Calculated properties

compound  space group  system  method  remark  result  experiment
BaTeO3  No. 11  -  HSE  -  theoretical min. direct gap 3.89 eV; calculated density 5.50 g/cm3; energy relative to the most stable decomposition products -28 meV atom⁻¹  smallest direct gap 3.8 eV (powder, diffuse reflectance)
ZnCdS2  No. 156  (0001)-plane biaxial strain: +1%  GGA-PBEsol  -  lowest zone-center optical phonon frequency (negative if imaginary) 52.77 cm-1; average ε∞ 6.215; n_avg (long-wavelength limit, mean over directions) 2.493  -
Nb7Pt  R-3m  -  r²SCAN  -  bare conduction-electron plasma energy Ep 5.21 eV; lowest bare plasma energy over all polarisations 5.09 eV; ħω of the lowest plasmon 11.60 eV; plasmonic figure of merit −ε′/ε″ at 633 nm 0.39; solar absorptance of an opaque sample 31 %; visible transmittance T_vis at a film thickness of 10 nm 16 %  -
2H-WSe2  -  Cl-for-Se substitution, under the most favorable growth conditions for the defect  r2SCAN+rVV10 with HSE06 band edges  -  formation energy ΔEf with the Fermi level at the center of the bandgap 1.25 eV  -
beta-PbTeO3  -  absolute temperature 300 K  r²SCAN  -  phononic part of the thermal conductivity 0.72 W/(m·K); lattice thermal conductivity κ_pure of isotopically pure material 0.72 W/(m·K); lattice thermal conductivity κL for 100 nm grains 0.66 W/(m·K); lattice contribution to the thermal diffusivity 0.36 mm²/s; constant-volume heat capacity 1.99 MJ/(m³ K); heat-capacity-weighted mean anharmonic linewidth relative to frequency (%) 6.8  -
Al3AuSc2  No. 194  -  GGA-PBEsol  -  lowest zone-center optical phonon frequency (negative if imaginary) 64.74 cm-1  -
Rb2Sb2Se3S  P1  N on Se's site, site 1a at 0.8 0.63 0.46  r2SCAN+rVV10 with HSE06 band edges  further charges may be stable  number of unpaired electrons in the 0 charge state 1; number of unpaired electrons in the -1 charge state 0.00  -
Cs2GeSe4  No. 2  neutral Cs-site vacancy (site 2 of 2), 28 atoms/cell  GGA-PBEsol  -  theoretical widest gap in the density of states around EF 1.530 eV; theoretical energy of the lowest unoccupied state relative to the highest occupied state 0.000 eV  -
(021) BaSO4 surface  No. 63  -  r²SCAN  perhaps lowered by a distortion  surface energy 0.34 J m-2  -
VYSe2S2  No. 2  -  r2SCAN+rVV10  -  electron mass parallel to the b-axis 1.1 m0; conduction-band effective mass 4° off the bc-plane normal 2.5 m0; electron effective mass in a direction tilted 3 degrees from the perpendicular to the ab plane 43 m0  -
PaTe3  No. 11  -  r2SCAN+rVV10  -  ΔE_hull 0.0 meV atom⁻¹; atomisation energy per atom 4.47 eV per atom; calculated density 7.85 g/cm3; spin-orbit-corrected formation energy per atom -0.903 eV per atom  -
Zr2Ni2SnSb  I-42d  -  HSE  -  theoretical bandgap energy 0.00 eV  -